Simulation summary

Formula & Space group & Case & Theory & Remark & Result & experiment \\
\hline
Hf₂NiS₄ & C2/m, #12 & - & r2SCAN meta-GGA & - & E_above_hull 106 meV atom⁻¹; cohesive energy per atom 5.61 eV/atom; Fermi-level density of states 0.20 per eV per atom; band-structure Sommerfeld coefficient γ_band 3.36 mJ/(mol K²); ρ_calc 7.16 g cm⁻³; E_form (SOC) -1.437 eV/atom & - \\
AuCuV₄C₂ & P6̄m2, #187 & - & r2SCAN meta-GGA & - & E_above_hull 95 meV atom⁻¹; cohesive energy per atom 5.50 eV/atom; Fermi-level density of states 0.71 per eV per atom; band-structure Sommerfeld coefficient γ_band 13.28 mJ/(mol K²); ρ_calc 8.55 g cm⁻³; E_form (SOC) -0.357 eV/atom & - \\
LaCaP & I4/mmm, #139 & - & r2SCAN+rVV10 & - & E_above_hull 100 meV atom⁻¹; cohesive energy per atom 4.44 eV/atom; Fermi-level density of states 0.71 per eV per atom; band-structure Sommerfeld coefficient γ_band 5.01 mJ/(mol K²); ρ_calc 4.44 g cm⁻³ & - \\
Be₂CaAs₂ & P3̄m1, #164 & - & r2SCAN meta-GGA & - & heat capacity Cv at 50 K 18.5 J/(mol K); heat capacity Cv at 100 K 52.5 J/(mol K); heat capacity Cv at 200 K 91.5 J/(mol K); heat capacity Cv at 298 K 107.0 J/(mol K); heat capacity Cv at 600 K 120.0 J/(mol K); heat capacity Cv at 1000 K 123.0 J/(mol K) & - \\
VCoRuRh & Pmmm & - & r2SCAN meta-GGA & - & E_above_hull 81 meV atom⁻¹; cohesive energy per atom 5.47 eV/atom; Fermi-level density of states 0.76 per eV per atom; band-structure Sommerfeld coefficient γ_band 7.12 mJ/(mol K²); ρ_calc 10.26 g cm⁻³ & - \\
Zr3Ti2Mn3 & P6/mmm & - & PET-OMat, harmonic, at constant volume, on a structure that the potential relaxed and DFT didn't & - & harmonic phonon heat capacity at 298 K calculated with a machine-learned potential 187.2 J/(mol K) & - \\
AlCuCa₂O₅ & Ima2, #46 & - & r2SCAN meta-GGA & - & S_vib at 50 K 5.4 J/(mol K); S_vib at 100 K 31.5 J/(mol K); S_vib at 200 K 101.7 J/(mol K); S_vib at 298 K 163.8 J/(mol K); S_vib at 600 K 298.8 J/(mol K); S_vib at 1000 K 408.6 J/(mol K) & - \\
PdWTi₂ & P4/mmm, #123 & - & r2SCAN meta-GGA & - & E_above_hull 0.0 meV atom⁻¹; cohesive energy per atom 5.71 eV/atom; Fermi-level density of states 0.63 per eV per atom; band-structure Sommerfeld coefficient γ_band 5.96 mJ/(mol K²); ρ_calc 10.2 g cm⁻³; E_form (SOC) -0.341 eV/atom & - \\
Nb₃Sb & Pm3̄n, #223 & - & DFT (PBEsol) & - & lowest ω_opt(Γ) (< 0 if imaginary) 113.7 1/cm; average linear thermal expansion coefficient at 300 K 6.892 ×10⁻⁶ K⁻¹; mode-averaged Grüneisen parameter at T = 300 K 1.764; CP(T = 300 K) 96.52 J/(mol K); entropy at 298.15 K 126.44 J/(mol K) & Nb0.75Sb0.25 (alloy, Pm-3n): heat capacity = 24.45 J/(mol K) (300 K, heat-pulse calorimetry) \\
MnCuAu2 & I4/mmm & - & r2SCAN meta-GGA & - & E_above_hull 34 meV atom⁻¹; cohesive energy per atom 3.68 eV/atom; Fermi-level density of states 0.31 per eV per atom; band-structure Sommerfeld coefficient γ_band 2.96 mJ/(mol K²); ρ_calc 13.73 g cm⁻³; E_form (SOC) -0.205 eV/atom & - \\
Ba₃Si₅ & Cmcm, #63 & - & r2SCAN meta-GGA & - & E_above_hull 2 meV atom⁻¹; cohesive energy per atom 4.16 eV/atom; Fermi-level density of states 0.44 per eV per atom; band-structure Sommerfeld coefficient γ_band 8.24 mJ/(mol K²); ρ_calc 4.09 g cm⁻³ & - \\
CaLa5Mg4 & P4/mmm & - & r2SCAN meta-GGA & - & E_above_hull 16 meV atom⁻¹; cohesive energy per atom 2.94 eV/atom; Fermi-level density of states 0.84 per eV per atom; band-structure Sommerfeld coefficient γ_band 19.8 mJ/(mol K²); ρ_calc 4.13 g cm⁻³ & - \\
CdPdPr & P6̄2m, #189 & - & r2SCAN meta-GGA & - & E_above_hull 0.0 meV atom⁻¹; Fermi-level density of states 0.68 per eV per atom; band-structure Sommerfeld coefficient γ_band 4.80 mJ/(mol K²); ρ_calc 8.56 g cm⁻³ & - \\
Fe₇Hf₂ & C2/m, #12 & [100]–[010] shear strain: +2.25% & PBEsol+DMFT & - & γ 156.51 mJ/(mol K²) & - \\
MnCrAs & P4/nmm, #129 & - & r2SCAN meta-GGA & - & heat capacity Cv at 50 K 21.9 J/(mol K); heat capacity Cv at 100 K 48.9 J/(mol K); heat capacity Cv at 200 K 66.3 J/(mol K); heat capacity Cv at 298 K 70.8 J/(mol K); heat capacity Cv at 600 K 73.8 J/(mol K); heat capacity Cv at 1000 K 74.4 J/(mol K) & - \\
ZnSr₃ON₂ & P4/mmm, #123 & - & r2SCAN meta-GGA & - & heat capacity Cv at 50 K 38.5 J/(mol K); heat capacity Cv at 100 K 90.3 J/(mol K); heat capacity Cv at 200 K 135.1 J/(mol K); heat capacity Cv at 298 K 152.6 J/(mol K); heat capacity Cv at 600 K 168.0 J/(mol K); heat capacity Cv at 1000 K 172.2 J/(mol K) & - \\
FeNi6Cu & P4/mmm & - & r2SCAN meta-GGA & - & E_above_hull 24 meV atom⁻¹; cohesive energy per atom 4.60 eV/atom; Fermi-level density of states 0.74 per eV per atom; band-structure Sommerfeld coefficient γ_band 13.92 mJ/(mol K²); ρ_calc 9.10 g cm⁻³ & - \\
PaPd₂Na₂S₄ & C2/m, #12 & - & r2SCAN meta-GGA & - & E_above_hull 61 meV atom⁻¹; cohesive energy per atom 4.42 eV/atom; Fermi-level density of states 0.15 per eV per atom; band-structure Sommerfeld coefficient γ_band 3.15 mJ/(mol K²); ρ_calc 5.56 g cm⁻³; E_form (SOC) -1.249 eV/atom & - \\
La₈As₃Te₄Se & R3̄m, #166 & - & r2SCAN+rVV10 & - & E_above_hull 0.0 meV atom⁻¹; cohesive energy per atom 5.43 eV/atom; Fermi-level density of states 0.41 per eV per atom; band-structure Sommerfeld coefficient γ_band 15.4 mJ/(mol K²); ρ_calc 6.37 g cm⁻³; E_form (SOC) -1.947 eV/atom & - \\
a-Fe₇₅Ta₇B₁₈ (at.%) & - & - & r2SCAN meta-GGA & a learned potential made the glass & vibrational entropy at 300 K 3.14 k_B per atom; ZPE 46.4 meV atom⁻¹ & - \\
L12 SnNi₃ & Pm3̄m, #221 & - & r2SCAN meta-GGA & - & S_vib at 50 K 8.0 J/(mol K); S_vib at 100 K 35.6 J/(mol K); S_vib at 200 K 87.6 J/(mol K); S_vib at 298 K 124.0 J/(mol K); S_vib at 600 K 191.2 J/(mol K); S_vib at 1000 K 241.6 J/(mol K) & SnNi3 (β'): standard entropy = 131.4 J/(mol K) (298 K) \\
AuCuBa₂P₂ & P6̄m2, #187 & - & r2SCAN+rVV10 & - & E_above_hull 15 meV atom⁻¹; cohesive energy per atom 4.20 eV/atom; Fermi-level density of states 0.13 per eV per atom; band-structure Sommerfeld coefficient γ_band 1.80 mJ/(mol K²); ρ_calc 6.80 g cm⁻³; E_form (SOC) -0.959 eV/atom & - \\
LaNiIrGe2 & P4/nmm & - & r2SCAN meta-GGA & - & E_above_hull 0.0 meV atom⁻¹; cohesive energy per atom 5.51 eV/atom; Fermi-level density of states 0.36 per eV per atom; band-structure Sommerfeld coefficient γ_band 4.30 mJ/(mol K²); ρ_calc 10.06 g cm⁻³; E_form (SOC) -0.813 eV/atom & - \\
Zn₂IrLa₂ & C2/m, #12 & - & r2SCAN meta-GGA & - & E_above_hull 24 meV atom⁻¹; cohesive energy per atom 4.13 eV/atom; Fermi-level density of states 0.66 per eV per atom; band-structure Sommerfeld coefficient γ_band 7.80 mJ/(mol K²); ρ_calc 8.39 g cm⁻³; E_form (SOC) -0.539 eV/atom & - \\